Calculated properties

formula & symmetry & case & functional & remark & result & measured \\
\hline
SrCaMnO$_{4}$ & #107 & - & HSE06 & - & computed minimum direct energy gap 2.45 eV & - \\
BaCu$_{2}$GeS$_{4}$ & #152 & geometry: r2SCAN & HSE06 & - & computed minimum direct energy gap 2.39 eV & band gap 2.47 eV (powder) \\
NbVO$_{4}$ & #14 & - & HSE06 & - & computed minimum direct energy gap 2.11 eV & - \\
Cs$_{2}$La$_{2}$Ti$_{3}$O$_{10}$ & #42 & - & r²SCAN & - & computed minimum direct energy gap 2.71 eV & - \\
LaBiO$_{2}$Te & #107 & - & r²SCAN & - & computed minimum direct energy gap 1.50 eV; bandgap calculated with spin–orbit coupling (SOC) 0.75 eV & - \\
W$_{3}$Se$_{4}$S$_{2}$ & #63 & - & HSE06+D3 & - & computed minimum direct energy gap 1.83 eV; bandgap calculated with spin–orbit coupling (SOC) 1.05 eV; D$_{calc}$ 9.42 g cm⁻³; decomposition energy (negative if stable) 1 meV atom⁻¹ & - \\
UTm2Sr3P6 & C2/m & - & r²SCAN+rVV10 & 4f levels left out & computed minimum direct energy gap 0.89 eV; bandgap calculated with spin–orbit coupling (SOC) 0.69 eV; computed SOC-corrected minimum direct gap 0.71 eV & - \\
Ba2FeScO5 & Cmc21 & - & r²SCAN+U & - & computed minimum direct energy gap 3.22 eV & - \\
Y(OH)$_{2}$F & #11 & - & r²SCAN & - & computed minimum direct energy gap 5.30 eV & - \\
Ba$_{2}$Cu$_{2}$FeF$_{12}$ & #2 & - & HSE06 & - & computed minimum direct energy gap 0.75 eV & - \\
ordered Ga$_{0.25}$Al$_{0.75}$N & #160 & - & HSE06 & - & computed minimum direct energy gap 4.47 eV; bandgap calculated with spin–orbit coupling (SOC) 4.16 eV; D$_{calc}$ 4.03 g cm⁻³; decomposition energy (negative if stable) 27 meV atom⁻¹ & Ga0.25Al0.75N (alloy, wurtzite, P63mc): band gap 5.25 eV (film, 300 K, deep-UV photoluminescence) \\
Bi2B8O15 & P21 & - & HSE06 & - & computed minimum direct energy gap 6.21 eV; bandgap calculated with spin–orbit coupling (SOC) 5.22 eV; computed SOC-corrected minimum direct gap 5.42 eV & - \\
C$_{2}$H$_{5}$F$_{6}$N$_{2}$Sb & #14 & - & r²SCAN+rVV10 & - & computed minimum direct energy gap 5.93 eV; bandgap calculated with spin–orbit coupling (SOC) 5.92 eV & - \\
Li10Mg2O7 & C2/m & - & HSE06 & - & computed minimum direct energy gap 5.85 eV; D$_{calc}$ 2.20 g cm⁻³; decomposition energy (negative if stable) 53 meV atom⁻¹ & - \\
PbTmInBr6 & P-31c & - & HSE06 & 4f levels left out & computed minimum direct energy gap 3.78 eV & - \\
MnV3S6 & P6322 & - & HSE06 & - & computed minimum direct energy gap 0.84 eV & - \\